Simulation summary

r2SCAN+rVV10 gives Fm-3m ZrO2(111) (distorted by relaxation) on a graphene substrate (remark: it rests on a soft mode; this method missed its lab check) an out-of-plane static dielectric constant of the film of 35.7.
DFT (PBEsol) predicts that HfNb5Au2 (space group P-4m2) has an incompressibility of 189 GPa.
r2SCAN meta-GGA gives CuZr4S8 (space group No. 216) a shear modulus of elasticity of 32 GPa and a tensile modulus of 83 GPa.
HSE06 hybrid DFT predicts that InAlF6 (space group R-3) has an electronic contribution to the dielectric constant of 2.05, an optical index n of 1.43, a birefringence δ of 0.006, a below-bandgap Fresnel reflectance of 0.031 and an electronic contribution to the polarizability of 6.18 Å³ per formula unit.
r2SCAN meta-GGA predicts that Zr2Nb7Pb (space group No. 123) has a magnetization M of 0.0 μB/atom.
r2SCAN meta-GGA predicts that CoNi2Sn4 (space group No. 166) has a modulus of the Co atomic spin moment with SO coupling of 1.44 μB.
r2SCAN meta-GGA gives Sc4PtZn3 (space group P4/mmm) a DOS(EF) of 0.66 per eV per atom.
r2SCAN meta-GGA predicts that Y3Ru2Zn3 (space group No. 63) has an atomic volume of 20 Å^3/atom.
r2SCAN meta-GGA predicts that GeSiON2 (space group No. 4) has a Fröhlich polaron constant α of conduction electrons of 1.06, an electron polaron binding energy of 103 meV, an effective mass of the electron polaron of 0.52 m0, a hole Fröhlich coupling constant of 3.11 and a hole-polaron binding energy Eb of 315 meV.
r2SCAN+D4 gives SrGa4O7 (space group No. 15) (ε_[001] = +1.6%, uniaxial) an E_strained − E_unstrained of 1.630 meV per atom and a longitudinal stress in uniaxial tension (+) or compression (−) of 2.337 GPa.
rev-vdW-DF2 gives SO2 (sulfur(IV) oxide) (space group No. 41) (at 2 GPa) (remark: without LO-TO splitting) a highest-frequency Γ mode without LO–TO splitting of 1225 1/cm. Experiment gives SO2 (Aea2) at ambient pressure a highest zone-centre phonon of 1322 cm⁻¹ (infrared absorption).
r2SCAN meta-GGA predicts that BaSr2GaO4F (space group I4/mcm) has an electron effective mass of 0.42 m0.
HSE06 hybrid DFT gives the V_Si-Li_i complex in α-quartz silicon dioxide a total spin moment for q = -2 of 1 μB.
r2SCAN meta-GGA gives La2Sc2Ge2H (space group No. 139) an unscreened Drude plasma frequency ħω_p of 2.19 eV, a smallest eigenvalue of the unscreened plasma frequency tensor of 1.50 eV, a lowest plasmon frequency of 13.95 eV, an opaque-surface solar absorptance α_sol of 55 %, a daylight transmission at 10 nm thickness of 30 % and a width of the hyperbolic frequency range of 0.00 eV.
r2SCAN meta-GGA gives CsCl-type TmTl(110) (TmTl-terminated, with TmTl beneath) a displacement of surface thulium atoms away from the middle of the slab of -0.01 Å and a displacement of surface thallium atoms away from the middle of the slab of 0.19 Å.
r2SCAN with HSE06 band edges predicts that O_Bi in Hf2RuPdBi2 (space group No. 122) has a no. of unpaired electrons for defect charge -1 of 0.00 and a no. of unpaired electrons for defect charge -2 of 1.
r2SCAN meta-GGA gives TaV2Rh (space group No. 40) a plasma frequency of 3.57 eV, a root mean square (RMS) electron velocity on the Fermi surface of 3.86 ×10⁵ m/s, a ρ0λ product of 15.4 ×10⁻¹⁶ Ω m², a minimum plasma frequency of 3.50 eV, a Drude plasma energy (maximum over directions) of 3.61 eV and a resistivity scaling figure of merit ρλ for the best axis of 15.0 ×10⁻¹⁶ Ω m².
DFT (PBEsol) predicts that Zr3Pt2RhZn3 (space group No. 189) has a softest optical mode frequency at q = 0 (negative if unstable) of 94.05 1/cm.
r2SCAN+rVV10 with HSE06 band edges predicts that Nb on Hf's site in Hf3ZrS8 (space group R-3m) (in the growth that favours it most) has an energy of defect formation with the Fermi level at the gap centre of 0.52 eV.
PBE0 gives beta-gallia a computed energy band gap of 4.8 eV. In the lab, Ga2O3 (C2/m) shows a band gap of 4.6 eV (beta, monoclinic, powder, 300 K, diffuse reflectance).
DFT (PBEsol) gives ZnPb3Sn2Te6 (space group No. 12) an atomic volume of 31 Å^3/atom.
r2SCAN+U gives Ti2SnTaO8 (space group No. 65) a nearest-neighbour bond length d(Ta–O) of 1.98 Å, a nearest-neighbour bond length d(Ti–O) of 2.00 Å and a nearest-neighbour bond length d(Sn–O) of 2.03 Å.
r2SCAN meta-GGA gives SrBiO2Cl (space group No. 63) (T = 600 K) an ω at 50% κph accumulation of 58 1/cm and an ω at 90% κph accumulation of 401 1/cm.
a fit to the RPA's screening (on r2SCAN's bands) predicts that ordered Ge0.75Si0.25S2 (space group No. 82) has an inverse screening length of 1.23 Å⁻¹.